PtRh₆Mg in C2/m, no. 12 by r²SCAN => lattice constant a 8.551 Å, lattice constant b 3.855 Å, lattice constant c 7.710 Å, density 12.27 g/cm³, mean distance to the nearest neighbour 2.691 Å, β of the conventional cell 117.0 °
YGaI in P-3m1 by r2SCAN+D3(BJ) => lattice constant a 4.155 Å, lattice constant c 11.47 Å, density 5.530 g/cm³, mean distance to the nearest neighbour 2.847 Å; vs measured: a = 4.179, c = 11.434 Å (experimental cell quoted from ICSD 417149)
Al₂NbHf₃ in P-3m1, no. 164 by r²SCAN => lattice constant a 4.795 Å, lattice constant c 5.740 Å
CdMgZn3O5 in P1, -2.4% uniaxial strain along [010] by HSE06 => lattice constant a 4.735 Å, lattice constant b 5.578 Å, lattice constant c 5.767 Å, density 5.415 g/cm³, mean distance to the nearest neighbour 1.993 Å, shortest distance from O to its first shell of neighbours 1.957 Å
barium magnesium fluoride in Cmc2₁, no. 36 by LDA => lattice constant a 4.042 Å, lattice constant b 14.153 Å, lattice constant c 5.713 Å; vs measured: a = 4.119, b = 14.463, c = 5.811 Å (10 K, diffraction, on the paper's own axes)
LaCu2 in I41/amd by r²SCAN => lattice constant a 4.035 Å, lattice constant c 15.38 Å, density 7.056 g/cm³, mean distance to the nearest neighbour 2.653 Å, shortest distance between two atoms 2.422 Å
spinel zinc cobaltite by r2SCAN+rVV10 => lattice constant a 8.039 Å; vs measured: a = 8.06 Å (spinel)
PbSO3 in P21/m by r²SCAN => lattice constant a 4.506 Å, lattice constant b 5.341 Å, lattice constant c 6.352 Å, density 6.490 g/cm³, mean distance to the nearest neighbour 1.742 Å, β of the conventional cell 106.0 °; vs measured: a = 4.505, b = 5.333, c = 6.405 Å (X-ray diffraction, on the paper's own axes), density = 6.4 g/cm³ (scotlandite, monoclinic, calculated from X-ray cell)
Ta2ZnAl in Amm2, +2% biaxial strain in the (001) plane by r²SCAN => lattice constant a 4.194 Å, lattice constant b 3.039 Å, lattice constant c 10.42 Å, density 11.35 g/cm³, mean distance to the nearest neighbour 2.624 Å, shortest distance from Ta to its first shell of neighbours 2.721 Å
PdRuZr₄ in P4/mmm, no. 123 by r²SCAN => lattice constant a 3.296 Å, lattice constant c 10.78 Å, density 8.115 g/cm³, mean distance to the nearest neighbour 2.866 Å
tetragonal yttrium phosphate by rVV10 => lattice constant a 6.944 Å, lattice constant c 6.101 Å; vs measured: a = 6.888, c = 6.021 Å (zircon)
Hg₃SnSe₄ in I-42m, no. 121, Hg-site Au (site 2 of 2), 1 out of 12 by r²SCAN => lattice constant a 6.302 Å, lattice constant c 12.49 Å, mean distance from the doped site to its 4 nearest neighbours 2.596 Å, change in volume per atom -1.748 %
InMgSb in R3m by r²SCAN => lattice constant a 4.446 Å, lattice constant c 29.09 Å, density 5.220 g/cm³, mean distance to the nearest neighbour 2.970 Å, shortest distance from Sb to its first shell of neighbours 2.931 Å, longest distance from Sb to its first shell of neighbours 3.185 Å
RbNa2As in R-3m by HSE06 => lattice constant a 5.028 Å, density 2.731 g/cm³, mean distance to the nearest neighbour 3.103 Å
ordered MgSn₀.₅Si₀.₅N₂ in P222₁, no. 17, N-site P (next to 2 Si), 12.5% P substitution by HSE06 => lattice constant a 4.847 Å, lattice constant b 9.026 Å, lattice constant c 4.872 Å, mean distance from the doped site to its 2 nearest neighbours 2.169 Å, change in volume per atom 9.782 %
LaNiC2 in Amm2 by AM05 => lattice constant a 3.948 Å, lattice constant b 4.526 Å, lattice constant c 6.028 Å; vs measured: a = 3.96, b = 4.564, c = 6.203 Å (orthorhombic Amm2, powder XRD, on the paper's own axes)
C₆H₄BrNO₃ in P2₁/c, no. 14, external pressure of 2 GPa by HSE06+D3 => lattice constant a 6.758 Å, lattice constant b 10.46 Å, lattice constant c 9.547 Å, density 2.238 g/cm³, mean distance to the nearest neighbour 1.215 Å, shortest distance from C to its first shell of neighbours 1.074 Å
Ga₃Co in P4₂/mnm, no. 136 by BLYP => lattice constant a 6.377 Å, lattice constant c 6.700 Å; vs measured: a = 6.242, c = 6.441 Å (powder X-ray diffraction with Si internal standard)
AuPtCa₂ in Amm2, no. 38 by r²SCAN => lattice constant a 4.415 Å, lattice constant b 4.008 Å, lattice constant c 10.82 Å, density 8.192 g/cm³, mean distance to the nearest neighbour 2.912 Å
SnGeSb₂Te₅ in R3m, no. 160 by rVV10 => lattice constant a 4.364 Å, lattice constant c 54.90 Å, density 5.903 g/cm³, mean distance to the nearest neighbour 3.027 Å; vs measured: SnGeSb2Te5 (trigonal, P-3m1): density = 6.46 g/cm³ (X-ray density)
ZrPtSi in Pnma by r²SCAN => lattice constant a 6.630 Å, lattice constant b 3.913 Å, lattice constant c 7.567 Å, density 10.64 g/cm³, mean distance to the nearest neighbour 2.579 Å; vs measured: a = 6.597, b = 3.902, c = 7.539 Å (quoted from experiment, on the paper's own axes)
SnGe3Se3Te in Pm, -1.2% biaxial strain in the (001) plane by r2SCAN+rVV10 => lattice constant a 4.669 Å, lattice constant b 3.902 Å, lattice constant c 11.19 Å, density 5.714 g/cm³, mean distance to the nearest neighbour 2.621 Å, shortest distance from Sn to its first shell of neighbours 2.800 Å
sphalerite-type cadmium selenide by rev-vdW-DF2 => lattice constant a 6.145 Å; vs measured: a = 6.052 Å (zincblende, 300 K)
GaY in Cmcm, no. 63 by PBE0 => lattice constant a 4.368 Å, lattice constant b 10.764 Å, lattice constant c 4.087 Å; vs measured: a = 4.302, b = 10.86, c = 4.073 Å (diffraction, on the paper's own axes)